Cl8Na6Ni (space group Fm-3m)
functional: r²SCAN+U shifted to the HSE06 gap
energy at which direct absorption first reaches 10 per micrometre: 5.19 eV
direct-transition absorption coefficient α(589 nm): 0.00 per μm
ideal solar conversion efficiency of a 0.5 micron thick PV cell without phonon-assisted absorption: 0.0 %

RuSc2Zr (space group Immm)
functional: r2SCAN
Sc 3d partial density of states at the Fermi level per eV per Sc atom: 0.68
Zr 4d partial density of states at the Fermi level per eV per Zr atom: 0.59
Ru 4d partial density of states at the Fermi level per eV per Ru atom: 0.22

CaS6Ta3 (space group P63/mcm)
functional: r2SCAN
density of states at the Fermi level with spin-orbit coupling: 0.33 per eV per atom
atomization energy per atom with SOC: 5.76 eV atom⁻¹

Mn3Zn on amorphous SiO2
functional: r²SCAN with HSE06 band edges
remark: a learned potential made the glass; doubtful
barrier height Φ_Bp: 5.282 eV

titanium(III) oxychloride (space group Pmmn)
functional: r²SCAN0
lattice constant a: 3.407 Å
lattice constant b: 3.760 Å
c-axis lattice parameter: 8.285 Å
experimental value: a = 3.786, c = 8.045 Å (orthorhombic undistorted, diffraction, on the paper's own axes)

AgS3SbSr (space group P21/m)
functional: r2SCAN
density of states effective mass for electrons: 0.74 m_0
effective density of states in the conduction band at 300 K: 1.6e+19 cm⁻³
splitting between the lowest and second-lowest conduction bands: 0.69 eV
m_h: 1.6 m_0
m*_DOS,h: 3.6 m_0
N_V (300 K): 1.7e+20 cm⁻³

MgS8Zr4 (space group C2/m)
functional: r2SCAN
Fermi-level density of states: 0.39 per eV per atom

Ir6RhV (space group P4/mmm), Fe_Ir center (next to 8 Ir and 4 Rh), 1/24 substitution
functional: PET-OMat-S (machine-learned potential)
substitution energy: 0.07 eV

HfTaO3N (space group P21), at 600 K
functional: r2SCAN
lattice thermal conductivity κ_L in the a direction: 6.0 W/m·K
phonon thermal conductivity along b: 6.9 W/m·K
LTC along the c-axis: 5.7 W/m·K

β-gallium(III) oxide, Be_Ga-Al_Ga pair
functional: r2SCAN
binding energy (Al_Ga^{×} + Be_Ga^{•} -> (Al_Ga-Be_Ga)^{•}, positive = bound): 0.01 eV
binding energy (Al_Ga^{×} + Be_Ga^{×} -> (Al_Ga-Be_Ga)^{×}, positive = bound): -0.01 eV
binding energy (Al_Ga^{×} + Be_Ga′ -> (Al_Ga-Be_Ga)′, positive = bound): -0.02 eV

CuAu-ordered AsGa2P (space group P-4m2)
functional: r2SCAN
band center of the strongest IR absorption: 347 cm-1
highest infrared intensity among the vibrational modes: 525 km/mol
total infrared intensity: 1040 km/mol
frequency of the highest polar LO mode: 371 cm-1

BaCeCl6Na (space group P-31c)
functional: r²SCAN+U
ΔE to next VB (same spin): 0.00 eV
E_VBM − E_VBM(opposite spin): 2.19 eV